DFT results

r²SCAN+U run on Ba2NiTeO6 [Fm-3m] finished: volume = 13 Å³ per atom [observed: Ba2NiTeO6 (R-3m): volume = 13.87 Å³/atom (diffraction)]
r²SCAN+rVV10 run on TlHCl2 [I4/mcm] finished: largest Brillouin figure n⁷p²/ρv = 694.6 10⁻⁹ m² s/kg, change of the mean refractive index with pressure = 44.17 10⁻³ per GPa, largest stress-optic coefficient = 21.23 per TPa, largest acousto-optic figure of merit for longitudinal sound = 86.3 10⁻¹⁵ s³/kg
r2SCAN meta-GGA run on Zr5FeAl2 [I4/mcm] finished: largest atomic moment = 2.49 μB, magnetisation = 0.01 T, size of the spin polarisation at Fermi level = 36 %, lead of parallel spins over the best other order = 20 meV per magnetic atom
r2SCAN meta-GGA run on α-MoB2 finished: resistivity times mean free path, ρλ (mean over directions) = 5.202 10⁻¹⁶ Ω m², resistivity times mean free path, ρλ (in the basal plane) = 5.543 10⁻¹⁶ Ω m², resistivity times mean free path, ρλ (along c) = 4.631 10⁻¹⁶ Ω m², Poisson's ratio (Hill average) = 0.266, longitudinal speed of sound in a polycrystal = 8.557 km/s, transverse speed of sound in a polycrystal = 4.834 km/s